Computed values

1. ZrMo (Pm-3m), on the lattice of TiMo: DFT (PBE) calculated band gap 0.00 eV
2. half-Heusler SnNiTi, 2.5 GPa: GW (G0W0 from PBE) calculated band gap 0.72 eV
3. HgF2 (P-3m1): HSE06 hybrid DFT calculated band gap 2.64 eV
4. Zn2STe (11-20) surface (P3m1), d_slab = 4.0 Å: DFT (PBEsol) calculated band gap 2.93 eV [observed: bulk ZnS0.5Te0.5 (alloy): band gap = 2.36 eV]
5. CdLi2B2 (P-6m2): r2SCAN meta-GGA calculated band gap 0.00 eV
6. NiAg5Cl12 (P-1): r²SCAN+U calculated band gap 0.24 eV
7. GaCuBr4 (P-42c): HSE06 hybrid DFT calculated band gap 2.97 eV
8. Co3Ta (Pm-3m), constrained to the TaIr3 lattice: vdW-DF2 calculated band gap 0.00 eV
9. Ca2NCl (R-3m): HSE06 hybrid DFT calculated band gap 3.56 eV
10. Au2CuK3As2 (C2/m): an optimally tuned hybrid with spin-orbit coupling calculated band gap 1.44 eV
11. wurtzite AlN (P63mc), -2% biaxial strain in the (0001) plane: GW (G0W0 from PBEsol) calculated band gap 6.22 eV [observed: unstrained AlN (2H, P63mc): band gap = 6.2 eV (direct)]
12. Heusler AlNbCo2: r²SCAN+rVV10 calculated band gap 0.00 eV
13. PdAg2Cl6 (P-31m): HSE06 hybrid DFT calculated band gap 1.00 eV
14. B2 AuZn (Pm-3m): PBE+SOC calculated band gap 0.00 eV [observed: band gap = 0 eV (CsCl type, a metal, no gap)]
15. NbZrSi2 (R-3m): DFT (PBE) calculated band gap 0.00 eV
16. MoScLaO6 (P2_12_12): HSE06 hybrid DFT calculated band gap 3.96 eV
17. Cu2Ga (I4/mmm): DFT (PBE) calculated band gap 0.00 eV
18. Cs2CdI4 (Fd-3m): HSE06 hybrid DFT calculated band gap 3.62 eV
19. Al6Li5F4 (P-3m1): r²SCAN+rVV10 calculated band gap 0.00 eV
20. β-LiAl (Fd-3m), +2% uniaxial strain along [110]: DFT (PBEsol) calculated band gap 0.00 eV [observed: unstrained LiAl (NaTl type, Fd-3m): band gap = 0 eV (metallic, no gap)]
21. Li2SrTaNbO7 (I4mm), 1 + 1 superlattice: PBE0@PBE calculated band gap 4.25 eV
22. full-Heusler SnPd2Sc: WC calculated band gap 0.00 eV [observed: band gap = 0 eV (BiF3 type, a metal, no gap)]
23. Al2YLuO6 (P2_1/m): DD-r²SCANH with spin-orbit coupling calculated band gap 8.95 eV
24. BN (F-43m), under biaxial strain of -1% in the (001) plane: DFT-LDA calculated band gap 4.23 eV [observed: unstrained BN (zincblende, F-43m): band gap = 6.4 eV (300 K)]
25. BrCl (Cmcm): HSE06+D3 calculated band gap 3.08 eV
26. LuTaRu2Ge2 (P-62m): DFT (PBE) calculated band gap 0.00 eV
27. hexagonal MoP, 4 GPa: DFT (PBE) calculated band gap 0.00 eV [observed: MoP (P-6m2) at ambient pressure: band gap = 0 eV (a metal, no gap)]
28. V2LiI6 (Fdd2): r²SCAN+rVV10 calculated band gap 0.00 eV
29. Be2ZnCdTe4 (I-4): HSE06 hybrid DFT calculated band gap 2.82 eV
30. MoRb2Cl4 (P4/mmm): r²SCAN+U+rVV10 calculated band gap 3.59 eV
31. Zn4Sb2O9 (P-3c1): r2SCAN meta-GGA calculated band gap 1.85 eV
32. BeLa2Ca2N4 (I4/mmm): r2SCAN meta-GGA calculated band gap 0.62 eV